First-principles data

Task: estimate the DD-RSH-CAM result for a P<sub>Sb</sub> center in antimonselite (Sb<sub>2</sub>Se<sub>3</sub>) (on the 4c site with fractional coordinates (0.03, 0.25, 0.17)) (remark: further charges may be stable).
Answer: transition level above valence band (+2/0) 0.33 eV, transition level below conduction band (+2/0) 1.06 eV, transition level above valence band (0/-2) 1.35 eV and transition level below conduction band (0/-2) 0.04 eV

Task: estimate the DFT (PBEsol) result for Mn2Ge (space group P63/mmc) (+0.5% biaxial strain in the (0001) plane).
Answer: density of states within about 0.2 eV of the Fermi level 0.931 states/eV per atom, spin polarisation near the Fermi level -18.60 %, largest spin moment on one atom 2.213 μB, energy relative to the unstrained cell 0.797 meV/atom and mean in-plane stress, positive in tension 2.191 GPa

Task: estimate the PET-OMat-S (machine-learned potential) result for LaRu2Si2N (space group I4/mmm) (+1.5% uniaxial strain along [110]).
Answer: lowest optical phonon at the zone centre (negative if imaginary) 49.85 cm⁻¹

Q: What does DFT (r2SCAN) give for Lu<sub>2</sub>Ir<sub>3</sub>Al (space group No. 194)?
A: The bulk modulus is 186 GPa.

Task: estimate the r2SCAN+U result for CdMnV<sub>2</sub>O<sub>7</sub> (space group No. 5).
Answer: calculated least direct gap 2.06 eV

Task: estimate the r2SCAN+rVV10 result for alpha-BaZn<sub>2</sub>P<sub>2</sub>.
Answer: energy of formation -0.85 eV per atom

Task: estimate the DFT (r2SCAN) result for SrPt<sub>5</sub> (space group No. 191).
Answer: volume 18.7 Å³ per atom
As measured, it has a volume of 18.35 Å³/atom (diffraction).

Task: estimate the DFT (r2SCAN) result for Y<sub>3</sub>RuCu<sub>2</sub> (space group No. 123).
Answer: quadrupole coupling size (Cu) 2.88 MHz and highest NQR line (Cu) 1.44 MHz

Q: What does DFT (r2SCAN) give for BaYAgO3 (space group P21/m)?
A: The mean on site force constant (Ag) is 143 N/m, the mean on site force constant (Ba) is 111 N/m, the mean on site force constant (Y) is 207 N/m and the mean on site force constant (O) is 138 N/m.

Task: estimate the DFT (r2SCAN) result for BaHg<sub>6</sub> (space group No. 62).
Answer: volume 27.8 Å³ per atom

Q: What does HSE06 with spin-orbit coupling give for red bronze KMo3O9 (space group C2/m) (on the r2SCAN structure)?
A: The calculated band gap is 1.03 eV.

Task: estimate the PBEsol+DMFT result for Fe<sub>4</sub>ZnGa<sub>3</sub> (space group No. 166).
Answer: largest lasting moment of a d shell in the paramagnet 1.032 μB, largest instantaneous moment of a d shell 1.928 μB and mass enhancement of the quasiparticles 2.169

Task: estimate the DFT (r2SCAN) result for Ru<sub>2</sub>CrGe (space group No. 225).
Answer: shear modulus 149 GPa and Young's modulus 372 GPa

Q: What does DFT (r2SCAN) give for Sr<sub>2</sub>Pt<sub>2</sub>Ge (space group No. 43)?
A: The interband ε2 (3 eV) is 6.7 and the interband ε2 (5 eV) is 5.6.

Q: What does MACE-MPA-0 (machine-learned potential) give for Zn<sub>3</sub>Al<sub>5</sub> (space group No. 166)?
A: The lowest optical phonon at the zone centre (negative if imaginary) is 66.21 cm⁻¹.

Q: What does DFT (r2SCAN) give for YAg<sub>2</sub>Sn<sub>2</sub> (space group No. 129)?
A: The nearest neighbours (Ag–Sn) is 2.62 Å and the nearest neighbours (Y–Sn) is 3.26 Å.

Task: estimate the DFT (r2SCAN) result for Ca<sub>6</sub>SbO<sub>8</sub> (space group No. 225).
Answer: interband ε2 (3 eV) 1.2 and interband ε2 (5 eV) 0.43

Q: What does DFT (r2SCAN) give for Sr4RhNbO8 (space group Cmmm)?
A: The hole mass (along a) is 1.3 m_e, the hole mass (along c) is 1.3 m_e and the hole mass (along b) is 48 m_e.

Task: estimate the r2SCAN+rVV10 result for C<sub>18</sub>H<sub>12</sub>BeN<sub>2</sub>O<sub>2</sub>S<sub>2</sub> (space group No. 41).
Answer: hole mass (along b) 3.2 m_e, hole mass (along a) 12 m_e and hole mass (along c) 21 m_e

Q: What does DFT (r2SCAN) give for Gd2PuO6 (space group P-3m1)?
A: The electron mass (in the ab plane) is 33 m_e and the electron mass (along c) is 35 m_e.

Q: What does DFT (LDA) give for CrAl<sub>3</sub> (space group No. 194)?
A: The net moment is 0.47 μB per atom.

Task: estimate the r2SCAN+rVV10 shifted to the HSE06 gap result for HfBr2Cl6 (space group C2/c).
Answer: refractive index at 589 nm (nearly perpendicular to the bc plane) 1.76, refractive index at 589 nm (along b) 2.11 and refractive index at 589 nm (at 3° from c) 2.19

Q: What does r2SCAN shifted to the HSE06 gap + spin-orbit coupling give for Cs<sub>2</sub>U<sub>2</sub>O<sub>7</sub> (space group No. 12)?
A: The refractive index at long wavelengths is 1.88, the electronic permittivity is 3.53, the refractive index at 589 nm is 1.93, the birefringence at long wavelengths is 0.097, the birefringence at 589 nm is 0.099 and the Abbe number is 21.

Q: What does r2SCAN+rVV10 give for the monolayer PtS<sub>2</sub>/NiSi<sub>2</sub>(111) interface?
A: The unrelaxed work of separation is 0.662 J/m², the spacing is 2.35 Å, the work function of the contact is 4.48 eV and the change of vacuum level on adding the sheet is 0.653 eV.